r²SCAN + SOC run on CaSb₂F₁₂ in P1̄, No. 2, n-type carriers finished: thermoelectric power at room temperature and a carrier density of 1e+18 cm⁻³ = -476 μV K⁻¹, thermoelectric power at room temperature and a carrier density of 1e+19 cm⁻³ = -281 μV K⁻¹, thermoelectric power at room temperature and a carrier density of 1e+20 cm⁻³ = -111 μV K⁻¹, thermoelectric power at room temperature and a carrier density of 1e+21 cm⁻³ = -25 μV K⁻¹
DFT-r2SCAN run on LaTeF in P6₃/mmc, No. 194 finished: EFG tensor eigenvalue V_zz for F = -5.57 ×10²¹ V/m², η_Q(F) = 0.00
DFT-r2SCAN run on GaP(001) with a MoIr overlayer finished: interfacial energy γ = 1.18 J m-2
OFR2 run on TaNbCo₂Ag₄ in P4̄m2, No. 115 finished: average DOS within approximately ±0.2 eV of the Fermi level = 0.996 states/eV per atom
r²SCAN+U+rVV10 run on CrSO₄·5H₂O in P1̄, No. 2 finished: ratio of bulk modulus to shear modulus = 2.46, speed of sound (longitudinal) = 5.00 km s⁻¹, shear-wave speed c_s = 2.56 km s⁻¹, mean acoustic wave velocity = 2.87 km s⁻¹, Debye temperature (Θ_D) = 418 K, glass limit of κ_lat = 1.3 W/(m·K)
DFT-r2SCAN run on Y3Pt2AuIn3 in P-62m finished: formation energy from the elements = -1.04 eV/atom
DFT-r2SCAN run on RuIr₂Ga₄ in I4/mmm, No. 139 finished: mean imaginary part of the interband dielectric function from 800 to 2500 nm = 37
DFT-r2SCAN run on niobium monoarsenide in Pmmn, No. 59 finished: bulk modulus B = 171 GPa; vs experiment: NbAs (tetragonal, I41md): bulk modulus = 180 GPa (high-pressure XRD)
r²SCAN+rVV10 run on K2AtF in P4/nmm finished: formation energy from the elements = -2.23 eV/atom
DFT-r2SCAN run on MgPd15Bi4 in P4/mmm finished: Pd 4d partial density of states at the Fermi level per eV per Pd atom = 0.32, Bi 6s partial density of states at the Fermi level per eV per Bi atom = 0.037, Bi 6p partial density of states at the Fermi level per eV per Bi atom = 0.60
r²SCAN+rVV10 run on Cu2GeTe3 in Imm2, at 300 K finished: median heat-carrier MFP = 110 nm, median phonon group velocity (heat-carrying modes) = 2.0 km s⁻¹, median phonon lifetime (heat-carrying modes) = 54 ps
WC run on Hf₂Zn in I4/mmm, No. 139 finished: average DOS within approximately ±0.4 eV of the Fermi level = 0.737 states/eV per atom
DFT-r2SCAN run on MgAl₆O₁₀ in Cm, No. 8 finished: calculated density = 3.63 g/cm^3, energy above the lowest-energy combination of other phases = 38 meV/atom, cohesion energy = 6.29 eV/atom
r²SCAN+D3(BJ) run on ScInS₃ in Cmc2₁, No. 36 finished: length of lattice vector a = 3.867 angstrom, b = 19.00 angstrom, c = 6.325 angstrom, calculated density = 3.658 g/cm^3, average nearest-neighbor distance = 2.470 angstrom
r²SCAN+rVV10 run on K2Al2Si3S10 in Fdd2 finished: average K Bader charge = 0.87 e, average Al Bader charge = 2.34 e, average Si Bader charge = 2.70 e, average S Bader charge = -1.45 e
DFT-r2SCAN run on TlMnSe2 in R-3m finished: EFG tensor eigenvalue V_zz for Tl = -8.97 ×10²¹ V/m², η_Q(Tl) = 0.00, EFG tensor eigenvalue V_zz for Mn = 0.65 ×10²¹ V/m², η_Q(Mn) = 0.00, Mn quadrupolar coupling constant C_Q (absolute value) = 5.20 MHz, Mn NQR frequency ν_NQR (highest line) = 1.56 MHz